Simulation summary

| formula | space group | system | theory | result | experiment |
|---|---|---|---|---|---|
| Al2Mg6Sr | P4/mmm | -0.75% (001) biaxial strain | TM | E_strain 0.532 meV atom⁻¹; mean in-plane stress σ∥ (positive = tensile) -0.438 GPa | - |
| La2NiAuZn | P21/m | - | r2SCAN | bulk modulus B 66 GPa | - |
| TiS3 | P21/m | at 300 K | r2SCAN+rVV10 | κL,a 7.7 W/mK; κ_lat (b axis) 16 W/mK; c-axis lattice thermal conductivity 1.8 W/mK | thermal conductivity 3.7 W/(m K) (polycrystal, 95% dense, 325 K, laser flash diffusivity), thermal conductivity 3.5 W/(m K) (polycrystal, 95% dense, laser flash diffusivity from 323 K) |
| C14H9MnO7 | P-1 | - | r2SCAN+rVV10 shifted to the HSE06 gap | n (λ = 589 nm, E at 52° to c) 1.77; RI at 589 nm (vibration direction 38° from b) 1.86; index of refraction at 53° to the a-axis for a wavelength of 589 nm 1.94 | - |
| Ir2PdF9 | P321 | - | r2SCAN | Pd-site μ_spin magnitude (incl. SOC) 1.31 Bohr magnetons; net spin magnetic moment including spin–orbit interaction 1.96 μB per formula unit | - |
| CaMnOS | Cmc21 | - | r2SCAN | 1D u_rms(Ca) at 298 K 0.095 Å; 1D u_rms(Mn) at 298 K 0.103 Å; 1D u_rms(O) at 298 K 0.097 Å; 1D u_rms(S) at 298 K 0.096 Å | - |
| Cs5Rb3Te4 | Pm | - | r2SCAN+D3(BJ) | theoretical band-gap energy 2.24 eV | - |
| GaY2P | Cmcm | - | HSE06 | crystal density 4.91 g/cm³; formation energy with respect to competing phases 14 meV atom⁻¹ | - |
| Ba3Al2GeSi | Imm2 | - | r2SCAN | nearest-neighbour Al–Si distance 2.55 Å; nearest-neighbour Al–Ge distance 2.58 Å; nearest-neighbour Ba–Al distance 3.50 Å; nearest-neighbour Ba–Ge distance 3.51 Å | - |
| In2Se (indium(I) selenide) | P-3m1 | -0.5% (11-20) biaxial strain | MACE-MPA-0 (machine-learned potential) | minimum optical phonon frequency ω_min at the Γ point (imaginary modes negative) 63.19 cm⁻¹ | - |
| CoZr6Sb2 | P-62m | - | r2SCAN | nearest-neighbour Zr–Co distance 2.60 Å; nearest-neighbour Zr–Sb distance 2.99 Å | - |
| CuInTeS | I212121 | - | HSE06 | atomic volume 25.8 Å³/atom | - |